Calculated properties

According to r2SCAN+U, Tl3FeF6 [P2_1/c] has a volume of 18.1 Å³/atom.
At the r2SCAN level, CePdGa6 [P4/mmm] shows a volume of 18.7 Å³/atom.
According to AM05, rock-salt ZrN [Fm-3m] (-1.6% biaxial strain in the (111) plane) has a volume of 11.6 Å³/atom. Experiment gives unstrained ZrN (Fm-3m) a volume of 11.99 Å³/atom (diffraction).
According to r2SCAN, Cd5OTe4 [I-4m2] (under 1 GPa) has a volume of 29.6 Å³/atom.
According to r2SCAN+rVV10, Zr3WSSe7 [Pm] has a volume of 23.9 Å³/atom.
At the r2SCAN+rVV10 level, C16H12O2S2 [P2_1/c] shows a volume of 10.1 Å³/atom. Experimentally, it has a volume of 10.63 Å³/atom (298 K, diffraction).
According to HSE06+D3, CdGa2SnP4 [I-42m] has a volume of 22.0 Å³/atom.
At the r2SCAN level, ZrPt6Ag [Cmmm] (P4/mmm atomic arrangement) shows a volume of 16.0 Å³/atom.
At the r2SCAN+rVV10 level, K2TlBiCl6 [R3] shows a volume of 33.2 Å³/atom.
According to r2SCAN, PbSn2ZnTe4 [Pmm2] (at 0.5 GPa) has a volume of 31.5 Å³/atom.
According to r2SCAN+U, Sr2NiNbO6 [C2/m] has a volume of 12.1 Å³/atom.
At the r2SCAN+rVV10 level, Ca4Al2Sb2Te3 [P63/mmc] shows a volume of 30.1 Å³/atom.
At the HSE06 level, TaRh2Co [Ama2] (remark: doubtful: the cells may be in different spin or electronic states, so their differences needn't come from the stated change) shows a volume of 13.5 Å³/atom.
At the r2SCAN level, PuSn3 [Pm-3m] shows a volume of 25.5 Å³/atom. As measured, it has a volume of 24.81 Å³/atom (diffraction).
At the GFN1-xTB (tight binding) level, InGaAl3P5 [R3m] (biaxial ε∥ = +3.6%, (0001) plane) shows a volume of 23.7 Å³/atom.
According to r2SCAN, Mg2SnO4 [Cmc21] has a volume of 10.6 Å³/atom.
According to r2SCAN+rVV10, C14H18BrNO3 [P-1] has a volume of 9.5 Å³/atom.
According to r2SCAN, Sr2Cu2HfSe5 [C2/m] has a volume of 23.4 Å³/atom.
According to PET-OMAD-S (machine-learned potential), LiTiRhPb [F-43m] (under 5 GPa) has a volume of 15.2 Å³/atom.
At the PBEsol level, Cu2ZnGeTe4 [I-42m] (under uniaxial strain of -0.75% in the [100] direction) shows a volume of 26.5 Å³/atom.
At the PBEsol level, Zr3AgZn2 [P4/mmm] (biaxial ε∥ = -0.8%, (001) plane) shows a volume of 18.4 Å³/atom.
At the r2SCAN level, CuAlSi2TeS5 [P2] shows a volume of 21.4 Å³/atom.
At the r2SCAN level, Ga2Al3O8 [C2/m] (biaxial ε∥ = +1%, (010) plane) shows a volume of 9.9 Å³/atom.
According to r2SCAN+D3(BJ), ScBiSb2Se2Te4 [Pm] has a volume of 30.9 Å³/atom.
According to WC, Ba2Se3 [Cmc2_1] has a volume of 31.8 Å³/atom.
According to BEEF-vdW, K2Sr2STe2 [Immm] has a volume of 38.4 Å³/atom.
At the r2SCAN level, PbSc3(BO3)4 [R32] shows a volume of 11.0 Å³/atom.
According to r2SCAN, Li4Sr4Bi3Sb [I4mm] has a volume of 29.0 Å³/atom.
At the r2SCAN level, Ti3Mn2Cd [P4/mmm] shows a volume of 15.0 Å³/atom.
According to PBEsol+D3(BJ)-ATM, Hf3B2N [P-3m1] has a volume of 12.6 Å³/atom.
According to r2SCAN, SrCu3Sb2 [C2/m] has a volume of 21.1 Å³/atom.
At the r2SCAN level, SnGe4Se3Te2 [I4mm] (biaxial ε∥ = -1%, (110) plane) shows a volume of 25.4 Å³/atom.